DFT results

Li₃TaO₄ [I4̄2m, No. 121]
functional: DSH
calculated smallest direct gap: 9.315 eV
experiment: Li3TaO4 (alloy, Fm-3m): smallest direct gap 4.95 eV (diffuse reflectance)

Ca₂MgSe₃ [P3̄m1, No. 164]
functional: r2SCAN
calculated smallest direct gap: 3.495 eV

InAl3P3As [Pm], on the lattice of GaAl3P3As
functional: r2SCAN+SOC
calculated smallest direct gap: 1.965 eV

InAl₃P₄ [P4̄m2, No. 115], at 1 GPa
functional: SCAN+rVV10
calculated smallest direct gap: 1.833 eV

ZnSb₂ [Pna2₁, No. 33]
functional: HSEsol+SOC
calculated smallest direct gap: 1.328 eV

Hg4Mg3Se2Te5 [R3m]
functional: PBE0+SOC
calculated smallest direct gap: 0.608 eV

defect chalcopyrite ZnGa₂Se₄ [I4̄, No. 82]
functional: r2SCANh
calculated smallest direct gap: 2.581 eV
experiment: band gap 2.2 eV (defect chalcopyrite, 298 K, approximate)

BaSrSeTe [R3m, No. 160], (112̄0) surface, 11.6 Å film
functional: HSE06
calculated smallest direct gap: 2.283 eV

TlLaIn₂Cl₆ [R3, No. 146]
functional: B3PW91
calculated smallest direct gap: 5.203 eV

4H-SiC [P6₃mc, No. 186], +1.2% shear strain between [1-100] and [0001]
functional: HSE06
calculated smallest direct gap: 4.401 eV
hole mass (harmonic mean over directions): 0.664 m_e
energy relative to the unstrained cell: 0.794 meV/atom
shear stress: 2.066 GPa
experiment: unstrained SiC (4H, P63mc): hole mass 1 m_e (density-of-states); unstrained SiC (cubic, F-43m): smallest direct gap 6.0 eV (300 K)

Na₂YBiO₄ [P2/m, No. 10], at 5 GPa
functional: r2SCAN
calculated smallest direct gap: 2.898 eV

HfCl₃Br [Pmn2₁, No. 31]
functional: B3LYP
calculated smallest direct gap: 5.953 eV